With r2SCAN+rVV10 and r2SCAN, we obtain for AsS<sub>2</sub> [C2, monoclinic] a C<sub>11</sub> of 101 GPa, a C<sub>12</sub> of 22.6 GPa, a C<sub>13</sub> of 13.9 GPa, a C<sub>22</sub> of 27.7 GPa, a C<sub>23</sub> of 5.4 GPa and a C<sub>33</sub> of 22.9 GPa.
With r2SCAN+U, we obtain for Na2NpSnO6 [P21/c] a mean Bader effective charge Q<sub>B</sub> of Na of 0.89 e, a mean Bader effective charge Q<sub>B</sub> of Np of 2.86 e, a mean Bader effective charge Q<sub>B</sub> of Sn of 2.60 e and a mean Bader effective charge Q<sub>B</sub> of O of -1.21 e.
With r2SCAN, we obtain for Ta<sub>7</sub>Fe<sub>3</sub>B<sub>8</sub> [P6/mmm, hexagonal] a ρλ product along the least favorable axis of 31.2 ×10⁻¹⁶ Ω m² and a spin polarization P of the electric current of -5 %.
Calculations on BaRuO<sub>4</sub>(001) [P2<sub>1</sub>/c, monoclinic] (outermost layer half a layer of O, subsurface Ba) with r2SCAN yield a magnetization integrated within the sphere around each topmost Ru atom of 0.79 Bohr magnetons.
With r2SCAN with spin–orbit coupling, we obtain for SrIr<sub>2</sub>B<sub>2</sub> [Fddd, orthorhombic] (remark: The undoped crystal's own electrons and holes change the coefficient by 10 μV/K or more up to 10²¹ per cm³ at 300 K, up to 10²¹ at 600 K and up to 10²¹ at 900 K, and the second set's often at heavier doping and lower temperature too. Those values hang on the overlap, and on giving electrons and holes the same relaxation time. r2SCAN can close a real gap. HSE06 gives these bands no gap) an undoped c-axis Seebeck coefficient at 300 K of 53 μV K⁻¹, an undoped c-axis Seebeck coefficient at 600 K of 89 μV K⁻¹ and an undoped c-axis Seebeck coefficient at 900 K of 102 μV K⁻¹.
With r2SCAN+rVV10, we obtain for La<sub>2</sub>GeS [I4<sub>1</sub>/amd, tetragonal] a real permittivity ε′ at 633 nm of 3.0 and an imaginary relative permittivity (2nk) at 633 nm of 8.6.
Calculations on P-3m1 Ge2As2Te5(0001) on R-3 SbI3(0001) with r2SCAN+rVV10 yield an ideal work of separation of 0.255 J/m^2, a shortest interatomic distance across the interface of 3.98 Å and an interfacial dipole energy of 0.127 eV.
With r2SCAN+rVV10, we obtain for RuOsTe<sub>4</sub> [P2<sub>1</sub>2<sub>1</sub>2<sub>1</sub>, orthorhombic] a bulk modulus of 129 GPa.
Calculations on BiCrHfO6 [P42nm] with r2SCAN with spin–orbit coupling yield a magnetocrystalline anisotropy constant of -0.14 MJ/m³ and a magnetocrystalline energy of -0.095 meV per magnetic atom.
Calculations on Mn<sub>3</sub>(AsO<sub>4</sub>)<sub>2</sub> [P2<sub>1</sub>/c, monoclinic] with r2SCAN+U yield a magnetization M of 0.38 Bohr magnetons per atom.
With r2SCAN, we obtain for Hf<sub>4</sub>PtPd [P4/mmm, tetragonal] a N(E) within ~0.2 eV of E<sub>F</sub> of 0.546 states/eV per atom, a free-carrier plasma energy averaged over all directions of 4.856 eV, a basal-plane Drude plasma energy ħω_p of 5.076 eV, a c-axis Drude plasma frequency of 4.385 eV, a (ρλ)_avg over directions of 12.58 10⁻¹⁶ Ω m² and a product of resistivity and electron mean free path in the ab plane of 11.76 10⁻¹⁶ Ω m².
Experimentally, ZrCo3B2 (P6/mmm) has a volume of 10.39 Å³/atom (diffraction). Calculations on ZrCo<sub>3</sub>B<sub>2</sub> [P6/mmm, hexagonal] with SevenNet-l3i5 (machine-learned potential) yield a volume per atom of 10.4 A^3/atom.
Calculations on the Ca<sub>3</sub>BiN(100) [Pm-3m]/KI(100) [Fm-3m] interface with r2SCAN+rVV10 yield an ideal work of separation of 0.455 J/m^2, a shortest interatomic distance across the interface of 2.76 Å and an interfacial dipole energy of 0.689 eV.
With r2SCAN, we obtain for BaHf(BO3)2 [R-3c] a magnitude of C<sub>Q</sub>(Hf) of 103 MHz, a highest Hf NQR frequency of 22.1 MHz, an electric field gradient V<sub>zz</sub> at B of 2.72 ×10²¹ V/m², an asymmetry parameter of the electric field gradient at B of 0.00, a magnitude of C<sub>Q</sub>(B) of 2.67 MHz and a highest B NQR frequency of 1.33 MHz.
Calculations on LiPaO<sub>3</sub> [Cmcm, orthorhombic] with r2SCAN yield a volume per atom of 11.5 A^3/atom.
With r2SCAN+U, we obtain for CaFe<sub>2</sub>O(BO<sub>3</sub>)<sub>2</sub> [R32, rhombohedral] a modulus of elasticity in shear of 23.5 GPa, an elastic modulus (E) of 64.6 GPa, a Poisson's ratio of 0.38, a theoretical density of 2.78 g/cm3, a B of 87.0 GPa and a Ranganathan–Ostoja-Starzewski anisotropy index of 3.3.
Calculations on HfTiFe<sub>3</sub>Sb<sub>2</sub> [Cm, monoclinic] (Cm order) with HSE06 yield a total-energy difference E − E(ordered R3m) of 12.48 meV/atom.
With r2SCAN, we obtain for Ti<sub>2</sub>Co<sub>4</sub>Ga<sub>3</sub> [P-3m1, trigonal] a volume per atom of 12.8 A^3/atom.
With r2SCAN with spin–orbit coupling, we obtain for conduction electrons in CdZnGe<sub>2</sub>P<sub>4</sub> [I-4, tetragonal] a (S²σ/τ)_max at T = 300 K of 16 ×10¹⁰ W/(m K² s), a (S²σ/τ)_max at T = 600 K of 51 ×10¹⁰ W/(m K² s) and a (S²σ/τ)_max at T = 900 K of 84 ×10¹⁰ W/(m K² s).
Calculations on CrRu<sub>3</sub>Ga<sub>2</sub> [P4/mmm, tetragonal] with r2SCAN yield a number of 3d electrons per chromium atom in filled states of 4.9, a centre of gravity of the occupied Cr 3d states with respect to the Fermi energy of -2.42 eV, a number of 4d electrons per ruthenium atom in filled states of 7.4, a centre of gravity of the occupied Ru 4d states with respect to the Fermi energy of -2.48 eV, a number of 4s electrons per gallium atom in filled states of 1.0 and a centre of gravity of the occupied Ga 4s states with respect to the Fermi energy of -7.55 eV.
With r2SCAN, we obtain for Eu<sub>2</sub>Mg<sub>2</sub>SiGe [Pmc2<sub>1</sub>, orthorhombic] a bulk modulus of 49 GPa.
With r2SCAN, we obtain for MgCo2IrC [P4/mmm] a plasma frequency ω<sub>p</sub> of 3.15 eV, a root-mean-square Fermi velocity of 4.01 ×10⁵ m/s and a ρ<sub>0λ</sub> product of 20.3 ×10⁻¹⁶ Ω m².
Calculations on the (10-2) surface of BaPdF5 [C2/c] (ending in 2 F over BaPdF) with r2SCAN yield an outward shift δz of outer F atoms with respect to mid-slab of 0.08 Å.
With r2SCAN+U, we obtain for CaMo(PO<sub>4</sub>)<sub>2</sub> [C2/m, monoclinic] a mean Ca Bader volume of 12.6 Å^3, a mean Mo Bader volume of 10.5 Å^3, a mean P Bader volume of 2.8 Å^3 and a mean O Bader volume of 15.2 Å^3.